compound; space group; system; expt.; method; remark; result
C5F3BrOS; P21/c; -; -; rVV10; doubtful: it relaxed to a cell whose proportions differ from the given one's by over 8%; cell volume per atom 16 A^3/atom
cubic Hf₃SiO₈; No. 215; -; -; r2SCAN meta-GGA; -; "shear modulus G 99 GPa; modulus of elasticity 263 GPa"
CaCO3; P21; -; -; r2SCAN meta-GGA; -; "distance between the nearest carbon and oxygen atoms 1.28 angstrom; distance between the nearest calcium and oxygen atoms 2.35 angstrom"
orthorhombic Li₃PSe₄; No. 31; -; -; DFT (PBEsol); -; conduction-band effective mass 0.63 mₑ
cubic Bi₄Si₃O₁₂; No. 220; -; optical gap = 4.35 eV (single crystal, transmission cut-off wavelength); rev-vdW-DF2; -; theoretical direct gap Eg^dir 4.01 eV
orthorhombic AlB₃As₂P₂; No. 42; -; -; DFT (PBEsol); -; "estimated Vickers hardness (empirical correlation) 14.31 GPa; longitudinal acoustic velocity (polycrystalline average) 8.090 km/s; transverse wave speed cT in a polycrystalline solid 4.952 km/s; Debye temperature ΘD from the average sound velocity 666.5 K"
cubic SrZn₃Ti₄O₁₂; No. 204; -; -; r2SCAN meta-GGA; -; "elastic constant C11 405 GPa; elastic constant C12 125 GPa; elastic constant C44 103 GPa"
ZrTaC2; R-3m; -; -; r2SCAN meta-GGA; -; B0 284 GPa
SmMgTl; P-62m; -; -; r2SCAN + SOC; The undoped crystal's own electrons and holes change the coefficient by 10 μV/K or more up to 10²⁰ per cm³ at 300 K, up to 10²⁰ at 600 K and up to 10²¹ at 900 K, and the second set's often at heavier doping and lower temperature too. Those values, of which some even have their sign reversed, hang on the overlap, and on giving electrons and holes the same relaxation time. r2SCAN can close a real gap. In the DFT code and without spin-orbit coupling, HSE06 gives these bands no gap; "intrinsic electrical conductivity divided by the relaxation time at 300 K 20 ×10¹⁸ per Ω m s; intrinsic electrical conductivity divided by the relaxation time at 600 K 23 ×10¹⁸ per Ω m s; intrinsic electrical conductivity divided by the relaxation time at 900 K 28 ×10¹⁸ per Ω m s"
tetragonal AlTaO₄; No. 109; N_O, site 8b at 0 0.19 0.76, in the growth that favours it most; -; r2SCAN with HSE06 band edges; further charges may be stable; "formation energy at the VBM for charge state 0 2.59 eV; formation energy at the VBM for charge state -1 4.21 eV"
Rb2ThI2Cl4; I4/mmm; -; -; r2SCAN+rVV10; -; "main component Vzz of the EFG tensor at Cl 0.45 ×10²¹ V/m²; asymmetry parameter of the electric field gradient at Cl 0.99; Cl quadrupolar coupling constant CQ (absolute value) 0.893 MHz; Cl NQR frequency ν_NQR (highest line) 0.515 MHz"
orthorhombic MnCoAlB₂(010); No. 38; 10.1 Å film; -; HSE06 hybrid DFT; -; theoretical band gap Eg 0.0 eV
monoclinic BaRhAuBi₂; No. 11; -; -; r2SCAN+rVV10; -; "ε″ (interband, 0.5 eV) 61; ε″ (interband, 0.75 eV) 32; ε″ (interband, 1 eV) 24; ε″ (interband, 1.25 eV) 22; ε″ (interband, 1.5 eV) 18; ε″ (interband, 2 eV) 13"
tetragonal Pd₃Pt₂Ag(101); No. 123; Pd (out of PdPt) termination above Pt (out of PdPt) and PdAg; -; r2SCAN meta-GGA; -; surface energy per unit area 1.7 J/m2
tetragonal Cr₅Si₃; No. 140; -; volume = 12.18 Å³/atom (diffraction); BEEF-vdW; -; cell volume per atom 12 A^3/atom
orthorhombic Ba₃Al₂Sn₂; No. 71; -; -; r2SCAN meta-GGA; -; "Ba RMS displacement per axis at 0 K 0.042 angstrom; Al RMS displacement per axis at 0 K 0.060 angstrom; Sn RMS displacement per axis at 0 K 0.042 angstrom"